Computed values

Q: What does DFT-PBEsol give for BaSrLu2Se6 [Cm] (using the BaSrSc2Se6 cell parameters)?
A: The calculated smallest direct gap is 1.983 eV.

Q: What does DFT-r2SCAN give for a sheet of CdPb5O6 (using the CdSn5O6 cell parameters)?
A: The calculated smallest direct gap is 2.365 eV.

Task: estimate the DFT-HSE06 result for Rb2ScSbTe4 [P2/m].
Answer: calculated smallest direct gap 1.664 eV

Task: estimate the TASK result for BaO [F-43m].
Answer: calculated smallest direct gap 5.819 eV
When BaO (NaCl type, Fm-3m) is measured, the smallest direct gap is 3.98 eV (single crystal, 2 K, direct gap at X point).

Q: What does DFT-HSE06 give for ordered Mg0.4Zn0.6O [R3m]?
A: The calculated smallest direct gap is 3.074 eV.
When Mg0.4Zn0.6O (alloy, wurtzite, P63mc) is measured, the optical gap is 4.35 eV (film, 298 K, direct-gap plot, excitonic edge, barrier layer, optical transmittance).

Q: What does r2SCAN+rVV10 give for TiBr2 [R3m] (using the TiCl2 cell parameters)?
A: The calculated smallest direct gap is 1.244 eV.

Q: What does DFT-HSE06 give for Ag2Ga2STe3 [C2] (external pressure of 1.5 GPa)?
A: The calculated smallest direct gap is 1.465 eV.

Q: What does WC give for GaAl3P2Sb2 [P-4m2]?
A: The calculated smallest direct gap is 0.776 eV.

Q: What does N12-SX give for CsGaSe3 [Cc]?
A: The calculated smallest direct gap is 2.923 eV.
When CsGaSe3 (P21/c) is measured, the optical gap is 2.17 eV (at an unstated temperature, by diffuse reflectance, on a powder).

Task: estimate the DFT-HSE06 result for Ca2LaNbO6 [R3] (at 4 GPa).
Answer: calculated smallest direct gap 5.416 eV

Q: What does Hartree-Fock give for CsRbTl2Hg2S4 [P2]?
A: The calculated smallest direct gap is 7.217 eV.

Task: estimate the HSE06+D3(BJ) result for As4S3 [R-3m].
Answer: calculated smallest direct gap 0.305 eV

Task: estimate the MVS result for C4H4I2HgN2 [C2/c].
Answer: calculated smallest direct gap 2.481 eV

Task: estimate the DFT-r2SCAN result for SnGe4Si7 [P3m1] (ε_biax = +1.5% in the (0001) plane).
Answer: calculated smallest direct gap 0.180 eV

Q: What does DFT-HSE06 give for 2H-ScCuO2 [P63/mmc]?
A: The calculated smallest direct gap is 3.796 eV.
As measured, ScCuO2 (3-layer polytype, R-3m) has an optical gap of 3.88 eV (powder, UV-vis absorption spectra).

Task: estimate the DFT-HSE06 result for CaZnSi2N4 [I-4].
Answer: calculated smallest direct gap 4.412 eV

Q: What does M08-HX give for InAlAsBi [P-4m2]?
A: The calculated smallest direct gap is 1.988 eV.

Task: estimate the GLLB-SC result for Al2TeS4 [C2/m].
Answer: calculated smallest direct gap 2.883 eV

Q: What does DD-r2SCANH give for Al2BP3 [Imm2] (+2.25% biaxial strain in the (001) plane, other dimensions held)?
A: The calculated smallest direct gap is 2.063 eV.

Task: estimate the DD-r2SCANH result for BiMoN3 [Cmcm] (using the YMoN3 cell parameters).
Answer: calculated smallest direct gap 1.974 eV

Q: What does DFT-r2SCAN give for Mg3HgO4 [Pmmm]?
A: The calculated smallest direct gap is 1.853 eV.

Q: What does DFT (LDA) give for YSc2InN4 [I4/mmm]?
A: The calculated smallest direct gap is 0.601 eV.

Task: estimate the DFT-HSE06 result for CuY3N2S2 [P-4m2].
Answer: calculated smallest direct gap 1.946 eV

Q: What does DFT-HSE06 give for AgBSe2 [I-42d]?
A: The calculated smallest direct gap is 2.676 eV.

Q: What does rVV10 give for ordered BCl0.5Br2.5 [Pm]?
A: The calculated smallest direct gap is 3.786 eV.

Task: estimate the QSGW result for La2O3 [P-3m1] (at 8 GPa).
Answer: calculated smallest direct gap 6.435 eV
Experiment gives La2O3 (C-form, Ia-3) an optical gap of 5.6 eV (film, onset of strong absorption, UV absorption edge).

Task: estimate the evGW0@r2SCAN result for ZrS2 [R-3m].
Answer: calculated smallest direct gap 2.788 eV

Q: What does HSE06@PBE give for BaAl2ZrO6 [R32] (at 12 GPa)?
A: The calculated smallest direct gap is 5.016 eV.

Q: What does HSE06+D3 give for ScSe2 [P-1]?
A: The calculated smallest direct gap is 2.442 eV and the harmonic average of the effective mass of holes over crystal directions is 0.428 m_e.

Q: What does GW (G0W0 from HSE06) give for clausthalite (PbSe) (shear strain of +4.5% between the [110] and [001] directions)?
A: The calculated smallest direct gap is 0.906 eV.
Experiment gives unstrained PbSe (rocksalt, Fm-3m) a smallest direct gap of 0.29 eV (300 K, direct).

Task: estimate the DFT-HSE06 result for cubic Cu3N (ε_biax = +0.75% in the (001) plane).
Answer: calculated smallest direct gap 1.717 eV, strain energy 1.275 meV per atom and ⟨σ∥⟩ (tension positive) 1.933 GPa
Experimentally, Cu3N (Pm-3m) has a smallest direct gap of 2.15 eV (film, deposited in pure N2 at 5.0 Pa, Tauc plot).

Q: What does DFT-HSE06 give for Sr2OTe [P4/nmm]?
A: The calculated smallest direct gap is 2.840 eV and the median of the optical transition energies is 6.486 eV.